## Mg2Sn (fluorite type, Fm-3m, 12 atoms per cell)
Experimental results
conventional cell volume: 309.3 Å³

## LaPd2Ge2 (CeAl2Ga2 type, I4/mmm, 10 atoms per cell)
Experimental results
conventional cell volume: 189.4 Å³

## ZnIn2S4 (P63mc, Z = 2, diffraction)
Experimental results
conventional cell volume: 316.8 Å³

## Be2SiO4 (R-3, hexagonal axes, 126 atoms per cell, diffraction)
Experimental results
conventional cell volume: 1111 Å³

## SrMnSb2 (orthorhombic Pnma, Pnma, 16 atoms per cell, 300 K, neutron powder diffraction)
Experimental results
conventional cell volume: 446.4 Å³

## Sb2O3 (cubic, Fd-3m, Z = 16)
Experimental results
conventional cell volume: 1391 Å³

## CH4N5 (P21/c, Z = 8, 150 K, diffraction)
Experimental results
conventional cell volume: 750.3 Å³

## Sb2Tl7 (bcc-type, more or less ordered, Im-3m, Z = 6, tripled bcc supercell)
Experimental results
conventional cell volume: 1557 Å³

## C4H5N3I2 (P-1, 28 atoms per cell, 150 K, diffraction)
Experimental results
conventional cell volume: 401.1 Å³

## BaTeMoO5F2 (P21/c, Z = 4, 293 K, diffraction)
Experimental results
conventional cell volume: 608.1 Å³

## CeP (NaCl type, Fm-3m, 8 atoms per cell, structure type probable)
Experimental results
conventional cell volume: 205.4 Å³

## KY3F10 (Fm-3m, Z = 8, 293 K, diffraction)
Experimental results
conventional cell volume: 1538 Å³

## K3Al2As3 (P21/m, Z = 2, 293 K, diffraction)
Experimental results
conventional cell volume: 443.7 Å³

## LiCd2HSe2O7 (P21/c, 52 atoms per cell, diffraction)
Experimental results
conventional cell volume: 687.9 Å³

## Gd3Ga5O12 (garnet, Ia-3d, 160 atoms per cell)
Experimental results
conventional cell volume: 1902 Å³

## Sr2RuO4 (I4/mmm, 14 atoms per cell, diffraction)
Experimental results
conventional cell volume: 192.6 Å³

## V2AlC (H phase (Cr2AlC type), P63/mmc, Z = 2)
Experimental results
conventional cell volume: 96.56 Å³

## K3As11 (Pbcn, Z = 4, diffraction)
Experimental results
conventional cell volume: 1680 Å³

## KSb4F13 (I4/m, Z = 2, diffraction)
Experimental results
conventional cell volume: 591 Å³

## VB2 (C32, P6/mmm, Z = 1, B-rich)
Experimental results
conventional cell volume: 23.66 Å³

## Ta4Te16Pd3 (C2/m, 46 atoms per cell, diffraction)
Experimental results
conventional cell volume: 1208 Å³

## Mo (bcc, Im-3m, 2 atoms per cell, standard value)
Experimental results
conventional cell volume: 31.17 Å³

## ThIr4B4 (NdCo4B4 type, P42/n, Z = 2, X-ray diffraction)
Experimental results
conventional cell volume: 233.5 Å³

## RbCeH2S2O9 (P21/c, 60 atoms per cell, 296 K, diffraction)
Experimental results
conventional cell volume: 815.4 Å³